Computed values

CrSnTaO₆ (P3̄1c, No. 163) was studied in r2SCAN+U, where its net spin moment equals 0.00 μ_B/atom. K₂HfClBr₅ (I4mm, No. 107) was studied in TASK (remark: doubtful), where its direction-averaged hole mass m_h (harmonic mean) equals 1.345 m0. Within r2SCAN+rVV10, amorphous 61.3La₂O₃-29BaO-9.7HfO₂ (mol%) (remark: a learned potential made the glass) is found to have an average Z*(Ba) of 2.72 e, an average Z*(Hf) of 4.50 e, an average Z*(La) of 4.00 e and an average Z*(O) of -2.64 e. NiAuPd₃Ag (P6̄m2, No. 187) was studied in DFT-PBEsol, where its E_form equals 0.15 eV per atom. Within MACE-MPA-0 (machine-learned potential), Ti₅Sb (Cmmm, No. 65) (remark: doubtful: it relaxed to a cell whose proportions differ from the given one's by over 8%) is found to have a cell volume per atom of 17.6 Å³ per atom. Within DFT-r2SCAN, Ti₄Ge₃Si (P2₁/m, No. 11) is found to have an unscreened plasma frequency of 2.04 eV, a √⟨v_F²⟩ of 3.40 ×10⁵ m/s, a resistivity–mean free path product (ρλ) of 42.3 ×10⁻¹⁶ Ω m², a ħω_p,min of 2.00 eV, an ω_p,max of 2.07 eV and a ρλ product along the best axis of 40.9 ×10⁻¹⁶ Ω m². Within DFT-r2SCAN, YNi6P4 (P-6m2) is found to have a C_abs/V of a small sphere in water (400–700 nm) of 16 μm²/μm³ and a C_abs/V of a small sphere in water (700–1350 nm) of 7.5 μm²/μm³. Within r2SCAN+U, CaFe₃O(PO₄)₃ (P2₁/m, No. 11) is found to have a mean force-constant self-term for Ca of 99 N/m, a mean force-constant self-term for Fe of 269 N/m, a mean force-constant self-term for P of 1000 N/m and a mean force-constant self-term for O of 336 N/m. Ba₄Y₂Fe₂O₁₁ (Pmc2₁, No. 26) was studied in DFT-HSE06, where its calculated electronic band gap equals 2.01 eV. LaNiGa(201̄) (P2₁/c, No. 14) (no spin) was studied in DFT-r2SCAN, where its surface energy σ equals 1.09 J m-2. Within r2SCAN+U, Na₁₄Mn₂O₉ (P3̄, No. 147) (at 300 K) is found to have a lattice thermal conductivity (κ_l) along [100] of 4.2 W/(m K), a b-axis lattice thermal conductivity of 4.2 W/(m K) and a κ_lat (c axis) of 4.0 W/(m K). Sc8P3Te4S (R-3m) was studied in DFT-r2SCAN, where its C11 equals 155 GPa, its C12 equals 39.6 GPa, its C13 equals 52.6 GPa, its C33 equals 148 GPa, its C44 equals 64.7 GPa and its C14 equals -16.2 GPa. TmTi₂Ga₄ (I4/mmm, No. 139) was studied in DFT-r2SCAN, where its mean-field transition temperature T_MF without 4f moments equals 328 K, its Curie–Weiss temperature excluding 4f moments equals 264 K and its bandwidth of spin-wave excitations equals 359 meV. Within DFT-PBEsol, Cu7Si (Fm-3m) (+0.5% uniaxial strain along [110]) (remark: without LO-TO splitting) is found to have a maximum zone-center phonon frequency (no LO-TO splitting) of 288 cm-1. Y₂Ni₃P (Fmmm, No. 69) was studied in DFT-r2SCAN, where its unscreened plasma frequency equals 2.30 eV, its √⟨v_F²⟩ equals 2.83 ×10⁵ m/s, its resistivity–mean free path product (ρλ) equals 28.2 ×10⁻¹⁶ Ω m², its ħω_p,min equals 2.06 eV, its ω_p,max equals 2.47 eV and its ρλ product along the best axis equals 25.4 ×10⁻¹⁶ Ω m². Os₂Si₃ (Pbcn, No. 60) was studied in DFT-PBEsol, where its unit-cell edge length a equals 11.136 angstrom, its b-axis lattice constant equals 8.967 angstrom and its c lattice constant equals 5.576 angstrom. As measured, it has a = 11.094, b = 8.927, c = 5.551 Å (diffraction, on the paper's own axes). Fr₂NbSeI₃Cl₂ (Cm, No. 8) was studied in r2SCAN+D3(BJ)-ATM, where its direction-averaged hole mass m_h (harmonic mean) equals 0.777 m0. Mg(VO)₂(PO₄)₂ (C2/m, No. 12) (at 300 K) was studied in r2SCAN+U, where its frequency at 50% cumulative lattice thermal conductivity for 100 nm grains equals 107 cm-1 and its frequency at 90% cumulative lattice thermal conductivity for 100 nm grains equals 280 cm-1. CuF₂ (Pbca, No. 61) was studied in r2SCAN+U, where its energy above the convex hull equals 15 meV atom⁻¹ and its mass per unit volume equals 5.19 g/cm3. When CuF2 (P21/c) is measured, the density is 4.85 g/cm³. CuScSnS₃ (Pnma, No. 62) was studied in DFT-r2SCAN, where its Cu-site V_zz equals -2.00 ×10²¹ V/m², its asymmetry parameter of the electric field gradient at Cu equals 0.12, its modulus of the copper nuclear quadrupole coupling e²Qq/h equals 10.7 MHz, its highest-frequency Cu NQR line equals 5.34 MHz, its Sc-site V_zz equals 1.12 ×10²¹ V/m² and its asymmetry parameter of the electric field gradient at Sc equals 0.48. L12 Mn₃Ge (Pm3̄m, No. 221) was studied in DFT-r2SCAN, where its cell volume per atom equals 13.8 Å³ per atom. Within r2SCAN+rVV10, the 121Sb Mössbauer spectrum of Cs2CuSbBr6 (Fm-3m) is found to have a chemical isomer shift of antimony with respect to InSb of -8.91 mm/s and a signed quadrupole coupling constant (QCC) of Sb of 0.00 mm/s. La₄Ni₂InGe₄ (C2/m, No. 12) was studied in DFT-r2SCAN, where its 5d-projected electron count per La site in the occupied bands equals 2.2, its barycentre of the filled part of the La 5d band referenced to the Fermi energy equals -2.20 eV, its 4f-projected electron count per La site in the occupied bands equals 0.2, its barycentre of the filled part of the La 4f band referenced to the Fermi energy equals -1.45 eV, its 3d-projected electron count per Ni site in the occupied bands equals 8.8 and its barycentre of the filled part of the Ni 3d band referenced to the Fermi energy equals -1.70 eV. BaPdGe₃ (I4mm, No. 107) (-2% uniaxial strain along [110]) was studied in DFT-r2SCAN, where its electronic density of states near the Fermi level (within about 0.2 eV) equals 0.378 states/eV per atom, its E(ε) − E(0) equals 2.585 meV atom⁻¹ and its applied uniaxial stress (σ > 0 for tension) equals -1.891 GPa.